monoclinic Sc2OsSn (P21/m); r2SCAN+rVV10; average volume per atom: 19.3 Å³ per atom
tetragonal ordered LiMg0.5Zn0.5Bi (P-4m2); LC-ωPBE; average volume per atom: 23.3 Å³ per atom
monoclinic ordered Al2Te1.5S1.5 (Cm); r²SCAN; average volume per atom: 28.1 Å³ per atom
monoclinic ordered Rb0.5K0.5TlBr1.5Cl0.5 (Pm); HSE06; average volume per atom: 38.1 Å³ per atom
rhombohedral indium gallium zinc oxide (R3m), -3% biaxial strain in the (0001) plane; vdW-DF3-opt2; average volume per atom: 11.5 Å³ per atom
orthorhombic BaLa5Zn6 (Cmmm); r²SCAN; average volume per atom: 27.4 Å³ per atom
rhombohedral KScTe2 (R-3m); PBEsol; average volume per atom: 31.3 Å³ per atom
cubic CaThRh4 (F-43m); r²SCAN; average volume per atom: 18.0 Å³ per atom
tetragonal YAlSi (I41md); r²SCAN; average volume per atom: 20.3 Å³ per atom; vs experiment: YAlSi (Cmcm): volume = 19.57 Å³/atom (diffraction)
orthorhombic Cu2Si (Immm); PET-OMAD-S (machine-learned potential); average volume per atom: 11.9 Å³ per atom
monoclinic Ag3Al2GaSe6 (C2); r2SCAN0; average volume per atom: 24.5 Å³ per atom
rhombohedral GaSnO2 (R-3m); r²SCAN; average volume per atom: 13.3 Å³ per atom
Sr2PbTi4SnO12 (Pmm2); r²SCAN; average volume per atom: 13.2 Å³ per atom
tetragonal ordered Sn0.6Ge0.4 (I-4); r²SCAN; average volume per atom: 30.0 Å³ per atom
rhombohedral InSn3GeTe5 (R3m); r2SCAN+rVV10; average volume per atom: 30.0 Å³ per atom
NbCo2As3 (P-6m2); r2SCAN+rVV10; average volume per atom: 14.7 Å³ per atom
Au2InSn (Pm); r²SCAN; average volume per atom: 21.8 Å³ per atom
tetragonal NpNi2Ge2 (I4/mmm); r²SCAN; average volume per atom: 16.1 Å³ per atom
orthorhombic BaMgC4 (Cmmm); PET-MAD-S 1.6 (machine-learned potential); average volume per atom: 19.4 Å³ per atom
tetragonal MgPd2 (I4/mmm); r²SCAN; average volume per atom: 15.3 Å³ per atom
TiMo2Cr2 (Cmcm); r²SCAN; average volume per atom: 14.2 Å³ per atom
triclinic TaVO5 (P-1); PBEsol; average volume per atom: 11.0 Å³ per atom; vs experiment: TaVO5 (Pnma): volume = 16.19 Å³/atom (diffraction)
TlMnVCl6 (P312); SevenNet-0 (machine-learned potential); average volume per atom: 28.2 Å³ per atom
orthorhombic ordered W0.25Mo0.75 (Immm); HSE06; average volume per atom: 15.5 Å³ per atom